Rb2TiCu2S4 (P42/mcm, Z = 2, 153 K, X-ray diffraction) was studied experimentally, and its cell volume V equals 413.2 Å³.

As measured, TmPO4 (zircon, I41/amd, Z = 4) is found to have a cell volume V of 281.1 Å³.

As measured, PbAl12O19 (magnetoplumbite, P63/mmc, Z = 2, powder, X-ray diffraction) is found to have a cell volume V of 592.8 Å³.

As measured, TlGdTe2 (α-NaFeO2 type, R-3m, hexagonal axes, 12 atoms per cell) is found to have a cell volume V of 423 Å³.